zircon-type LuPO4 in I4_1/amd by PBEsol, quasi-harmonic to first order, at constant pressure -> isobaric heat capacity Cp at 300 K (PBEsol) 101.4 J/(mol K) [measured: heat capacity 99.72 J/(mol K) (298.15 K, fit to adiabatic and drop calorimetry)]
rock-salt LaO in Fm-3m by PBEsol, quasi-harmonic to first order, at constant pressure, with the electrons' part, if any -> isobaric heat capacity Cp at 300 K (PBEsol) 46.4 J/(mol K)
cubic Tl2Ba2O3 in I2_13 by PBEsol, quasi-harmonic to first order, at constant pressure, with the electrons' part, if any -> isobaric heat capacity Cp at 300 K (PBEsol) 169.4 J/(mol K)
AlB2-type MgB2 by PBEsol, quasi-harmonic to first order, at constant pressure, with the electrons' part, if any -> isobaric heat capacity Cp at 300 K (PBEsol) 49.8 J/(mol K) [measured: heat capacity 11.43 cal/(mol K) (293 K)]
cubic InAl3 in Pm-3m by PBEsol, quasi-harmonic to first order, at constant pressure -> isobaric heat capacity Cp at 300 K (PBEsol) 102.4 J/(mol K)
AuCu3-type YIn3 in Pm-3m by PBEsol, quasi-harmonic to first order, at constant pressure, with the electrons' part, if any -> isobaric heat capacity Cp at 300 K (PBEsol) 101.6 J/(mol K)
rhombohedral ZrNbC2 in R-3m by PBEsol, quasi-harmonic to first order, at constant pressure -> isobaric heat capacity Cp at 300 K (PBEsol) 75.6 J/(mol K)
NbP4 in C2/c by PBEsol, quasi-harmonic to first order, at constant pressure, with the electrons' part, if any -> isobaric heat capacity Cp at 300 K (PBEsol) 107.0 J/(mol K)